First-principles data

B8 barium monoxide by SG4 => static permittivity 28 [measured: BaO (Fm-3m): static permittivity 34 (dielectric measurement up to radio frequencies)]
hexagonal SSe3W2 (space group P-6m2) by r²SCAN and r²SCAN+rVV10 => static permittivity 12
monoclinic MnCO3 (manganese(II) carbonate) (space group P2/c) by r²SCAN+U and HSE06 => static permittivity 9 [measured: MnCO3 (rhodochrosite, R-3c): static permittivity 6.8]
BiTa3(PO4)6 (space group R3) by r²SCAN => static permittivity 10
PbLa4Ti4O15 (space group P-3c1) by r²SCAN => static permittivity 115
MnV5O12 (space group P2/c) by r²SCAN+U, with HSE06's ε∞ => static permittivity 34
orthorhombic GeS (space group Pnma) by PBE0 => static permittivity 15 [measured: static permittivity 25.1 (along c)]
triclinic Ag2O8PdS2 (space group P-1) by r²SCAN => static permittivity 7
orthorhombic O5Sc2Zr (space group Pnma) by r²SCAN => static permittivity 31
Rb2FeI4 (space group P21) by r²SCAN+U+rVV10 and HSE06 => static permittivity 8
chalcopyrite silver aluminium telluride by B3LYP => static permittivity 10
γ-lithium orthothiophosphate by r²SCAN => static permittivity 6
orthorhombic MoO3 (molybdenum(VI) oxide) (space group Pnma) by r²SCAN (remark: has imaginary modes) => static permittivity 50 [measured: static permittivity 17 (at 1 kHz)]
orthorhombic Al4InP5 (space group Imm2), sheared by +6.75% between the [100] and [001] axes by r²SCAN => static permittivity 10
trigonal MgO6Zn5 (space group P31m) by PBEsol (remark: doubtful) => static permittivity 9
CuZrTiO5 (space group P212121) by r²SCAN and HSE06 => static permittivity 22
hexagonal SiP2O7 (silicon pyrophosphate) (space group P6_3/m) by r²SCAN => static permittivity 6
Cu3In2(PO4)4 (space group P21/c) by r²SCAN and HSE06 => static permittivity 7
rhombohedral AuCs3Rb2Sb2 (space group R-3m) by r²SCAN+D3(BJ)-ATM => static permittivity 12
monoclinic Cl2F4InTl (space group C2/m) by r²SCAN => static permittivity 9
Y2BiSbSe6 (space group Pm) by r²SCAN (remark: doubtful) => static permittivity 28
CdI2-type magnesium iodide by r²SCAN and r²SCAN+rVV10 => static permittivity 7
orthorhombic BiInO3 (bismuth indate) (space group Pna2_1), +2.4% isotropic strain within the (001) plane by r²SCAN => static permittivity 70 [measured: BiInO3 (Pnma): static permittivity 45 (film, impedance analyser)]
monoclinic AsFO (space group P2_1) by r²SCAN and r²SCAN+rVV10 => static permittivity 5